| Compound | Symmetry | System | Theory | Remark | Result | observed |
|---|---|---|---|---|---|---|
| BaMgTi2O6 | #25 | - | GGA-PBE | doubtful | hole effective mass (harmonic mean over directions) 1.600 m0 | - |
| CdS | #186 | in the CdSe lattice | GGA-PBEsol | - | hole effective mass (harmonic mean over directions) 0.291 m0 | unstrained CdS (wurtzite, P63mc): hole mass = 0.8 m_e |
| rock-salt CaO | #225 | uniaxially strained by -1.6% along [111] | GGA-PBE | - | hole effective mass (harmonic mean over directions) 0.871 m0; energy difference ΔE with respect to the unstrained lattice 2.109 meV atom⁻¹; uniaxial stress σ (positive in tension) -2.856 GPa | - |
| wurtzite ZnSe | #186 | pressure: 0.5 GPa | mBJ | - | hole effective mass (harmonic mean over directions) 0.443 m0 | ZnSe (zincblende, F-43m) at ambient pressure: hole mass = 0.6 m_e |
| ZrSiC2 | #156 | - | GLLB-SC | - | hole effective mass (harmonic mean over directions) 0.566 m0 | - |
| α-LiFeO2-type LiInO2 | - | - | WC | - | hole effective mass (harmonic mean over directions) 1.060 m0 | - |
| Na3LiZn2S4 | Imm2 | +2.4% uniaxial strain along [100] | r²SCAN | doubtful | hole effective mass (harmonic mean over directions) 0.699 m0 | - |
| tetragonal PbTiO3 | - | biaxially strained by +0.5% in the (001) plane | revTPSS | - | hole effective mass (harmonic mean over directions) 0.465 m0 | - |
| antifluorite Li2Se | Fm-3m | - | PBE+D3 | - | hole effective mass (harmonic mean over directions) 0.567 m0 | - |
| zinc-blende AlP | #216 | pressure: 1 GPa | GGA-PBEsol | - | hole effective mass (harmonic mean over directions) 0.346 m0 | - |
| LiMgAs | #216 | pressure: 10 GPa | DFT-LDA | - | hole effective mass (harmonic mean over directions) 0.305 m0 | - |
| cubic perovskite BaTiO3 | - | biaxially strained by +0.75% in the (001) plane | optB86b-vdW | doubtful | hole effective mass (harmonic mean over directions) 1.134 m0 | - |
| cuprite (Cu2O) | - | - | PBE+D3 | - | hole effective mass (harmonic mean over directions) 0.329 m0 | hole mass = 0.66 m_e (cuprite, cyclotron resonance) |
| ordered Mg0.5Zn0.5O | #123 | +1.5% shear deformation between [001] and [100] | AM05+U | doubtful | hole effective mass (harmonic mean over directions) 0.799 m0 | - |
| Pb2ZrTiO6 | P4mm | -3% biaxial strain in the (001) plane, other dimensions held | AM05 | - | hole effective mass (harmonic mean over directions) 0.452 m0 | - |
| ScAuC | P63mc | - | revPBE | - | hole effective mass (harmonic mean over directions) 1.445 m0 | - |
| TiSiO4 | #65 | - | GGA-PBE | - | hole effective mass (harmonic mean over directions) 1.917 m0 | - |
| KSbO3 | R-3 | - | GGA-PBE | doubtful | hole effective mass (harmonic mean over directions) 4.113 m0 | - |
| CdSnS2 | #115 | - | r²SCAN | - | hole effective mass (harmonic mean over directions) 0.771 m0 | - |
| ordered In0.5Al0.5P | #115 | - | DFT-LDA | - | hole effective mass (harmonic mean over directions) 0.239 m0 | - |
| alpha-CsHF2 | - | - | r²SCAN | - | hole effective mass (harmonic mean over directions) 2.745 m0 | - |
| ScBi2AlO6 | R3 | +3% biaxial strain in the (0001) plane | AM05 | - | hole effective mass (harmonic mean over directions) 2.295 m0 | - |
| zinc-blende CdTe | #216 | - | AM05+SOC | - | hole effective mass (harmonic mean over directions) 0.090 m0 | hole mass = 0.72 m_e |
| Sc2TiSiO7 | #8 | - | GGA-PBE | doubtful | hole effective mass (harmonic mean over directions) 5.411 m0 | - |
| YAlN2 | #156 | biaxially strained by -3% in the (0001) plane | PBEsol+SOC | - | hole effective mass (harmonic mean over directions) 1.037 m0 | - |
| cubic Rb2S | - | - | r²SCAN+D4 | doubtful | hole effective mass (harmonic mean over directions) 2.801 m0 | - |
| rock-salt NaBr | - | - | rSCAN | - | hole effective mass (harmonic mean over directions) 1.041 m0 | - |
| TiSiC2 | #115 | - | GGA-PBEsol | - | hole effective mass (harmonic mean over directions) 1.193 m0; Voigt–Reuss–Hill shear modulus 56.95 GPa; E_Hill 155.3 GPa; elastic stiffness constant C11 359.0 GPa; elastic stiffness constant C12 67.89 GPa | - |
| InAl2P2As | I-4m2 | - | DFT-LDA | - | hole effective mass (harmonic mean over directions) 0.247 m0 | - |
| rhombohedral GeSe | R3m | - | r²SCAN | doubtful | hole effective mass (harmonic mean over directions) 0.213 m0 | - |
| KAs4O6Br | #191 | in the KAs4O6Cl lattice | r²SCAN | - | hole effective mass (harmonic mean over directions) 1.053 m0 | - |
| B2NP | #156 | - | r²SCAN | - | hole effective mass (harmonic mean over directions) 0.303 m0 | - |